| Crystal | Space group | System | Method | Remark | Result | measured |
|---|---|---|---|---|---|---|
| LaxSr1−xPd2Ge2 (x = 0.25) | No. 139 | statistically disordered mixed crystal | DFT-r2SCAN | - | formation energy per atom -0.77 eV per atom | - |
| BiSiTe3 | R-3 | Sb on Te's site | DFT-HSE06 | further charges may be stable | (-1/+1) level relative to the valence band maximum 0.04 eV; (-1/+1) level's depth below the conduction band minimum 1.20 eV | - |
| YbCuSi | No. 194 | (10-10) slab, terminated by half a layer of CuSi over half a layer of CuSi and 2 Yb | DFT-r2SCAN | - | surface relaxation Δz of the outer Cu atoms (relative to the slab center, outward positive) -0.15 angstrom; surface relaxation Δz of the outer Si atoms (relative to the slab center, outward positive) -0.15 angstrom | - |
| BaMg4Ga2Pb | No. 123 | - | DFT-PBEsol | - | lowest ω_opt(Γ) (< 0 if imaginary) 64.93 cm^-1 | - |
| NaY(PO4)F | No. 12 | - | DFT-r2SCAN | - | one-dimensional r.m.s. amplitude of vibration of sodium atoms at 298 K 0.149 angstrom; one-dimensional r.m.s. amplitude of vibration of yttrium atoms at 298 K 0.066 angstrom; one-dimensional r.m.s. amplitude of vibration of phosphorus atoms at 298 K 0.065 angstrom; one-dimensional r.m.s. amplitude of vibration of oxygen atoms at 298 K 0.098 angstrom; one-dimensional r.m.s. amplitude of vibration of fluorine atoms at 298 K 0.103 angstrom | - |
| Mn2Ga3 | No. 83 | - | DFT-r2SCAN | - | formation energy per atom -0.18 eV per atom | - |
| TaNiIr | No. 194 | - | DFT-r2SCAN | - | Ni NQCC (absolute value) 2.48 MHz; max. NQR freq. (Ni) 1.24 MHz | - |
| amorphous WO3 | - | interstitial Cl | DFT-HSE06 | this method missed its lab check; a learned potential made the glass; often inside a band | site-to-site standard deviation of the vertical transition level (0 → -1) relative to the valence band maximum 0.54 eV | - |
| LaMgPd2Zn2 | No. 164 | - | DFT-r2SCAN | - | real part ε_1 of the complex permittivity for 633 nm light -9.2; ε_2 at 633 nm 11 | - |
| α-strontium metasilicate | - | -1.6% biaxial strain in the (100) plane | DFT-PBEsol | - | atomic volume 14.5 Å³/atom | unstrained SrSiO3 (C2/c): volume 14.87 Å³/atom (293 K, diffraction) |
| CaRuIn4 | No. 51 | - | DFT-r2SCAN | - | main component V_zz of the EFG tensor at Ca -2.52 ×10²¹ V/m²; EFG asymmetry parameter η at the Ca site 0.75; Ca NQCC (absolute value) 2.48 MHz; max. NQR freq. (Ca) 0.500 MHz; main component V_zz of the EFG tensor at Ru 4.24 ×10²¹ V/m²; EFG asymmetry parameter η at the Ru site 0.20 | - |
| HfTi2Ni4As4 | No. 6 | - | DFT-r2SCAN | - | DOS at the Fermi level 0.18 per eV per atom | - |
| zinc tantalate | No. 12 | - | DFT-r2SCAN | - | energy above the convex hull 78 meV per atom; cohesion energy 6.54 eV per atom; mass per unit volume 7.90 g/cm3; formation energy with SOC -2.712 eV per atom | - |
| Mn2Pd8Sb | No. 12 | - | DFT-r2SCAN | - | Mn spin moment magnitude (with SOC) 4.13 μB | - |
| rubidium iodate | No. 160 | on the lattice of CsIO3 | r²SCAN+D4 | - | lowest ω_opt(Γ) (< 0 if imaginary) 57.25 cm^-1; orientationally averaged electronic relative permittivity ε_r,∞ 3.024; n_avg (long-wavelength limit, mean over directions) 1.739; birefringence (n_e − n_o) -0.124 | - |
| Ti4AuAlC2 | P-6m2 | - | DFT-r2SCAN | - | net magnetic moment μ 0.05 μ_B/atom | - |
| ScZrRuAg | No. 99 | - | DFT-r2SCAN | - | atomic volume 18.5 Å³/atom | - |
| BaAlSiH | No. 156 | - | DFT-r2SCAN | - | high-frequency dielectric constant 12.0; ionic permittivity 5.57; RI 3.47; birefringence Δn 0.358; reflectivity below the band gap 0.305; high-frequency polarizability α_∞ 15.9 Å³ per formula unit | - |
| KCaAl2F9 | No. 20 | - | DFT-r2SCAN | - | average electron effective mass 0.57 m_0 | - |
| ordered Mg0.25Zn0.75S0.25Te0.75 | No. 38 | - | GW (G0W0@PBE) | - | calculated energy band gap 1.37 eV | - |
| ScNi2In | No. 194 | - | DFT-r2SCAN | - | formation energy per atom -0.41 eV per atom | - |
| In2GeF4 | No. 139 | - | DFT (LDA) | - | Debye temperature from elastic constants 252.8 K | - |
| Pbam Y4C5(100) on Ibam SiSe2(110) | - | - | r²SCAN+rVV10 | - | minimum interfacial distance 2.79 angstrom; interfacial dipole -1.54 eV | - |
| GaBP2 | R3m | +1% biaxial strain in the (10-10) plane | DFT-PBEsol | - | calculated energy band gap 0.17 eV | - |